First-principles data

r2SCAN+rVV10 gives KLiBe2F6 [P-1] a magnetic moment of 0.00 μB per atom.
r²SCAN predicts that CaBN [Cmcm] has a magnetic moment of 0.00 μB per atom.
DFT-LDA predicts that SnVSe4 [No. 156] has a magnetic moment of 0.18 μB per atom.
r²SCAN predicts that cubic potassium hexabromostannate has a magnetic moment of 0.00 μB per atom.
vdW-DF3-opt2 predicts that Zn2P2Se6 (zinc phosphorus triselenide) [No. 12] has a magnetic moment of 0.00 μB per atom.
r2SCAN+U predicts that VGaLi2O4 [No. 119] (remark: the magnetic order is undecided) has a magnetic moment of 0.00 μB per atom.
r²SCAN gives NaAcSiSe4 [Ama2] a magnetic moment of 0.00 μB per atom.
r²SCAN gives B20-type manganese monogermanide a magnetic moment of 0.00 μB per atom. Measurements on MnGe (P213) find a saturation moment per atom of 1 μB (cubic B20 (FeSi type), ceramic, high-field magnetisation).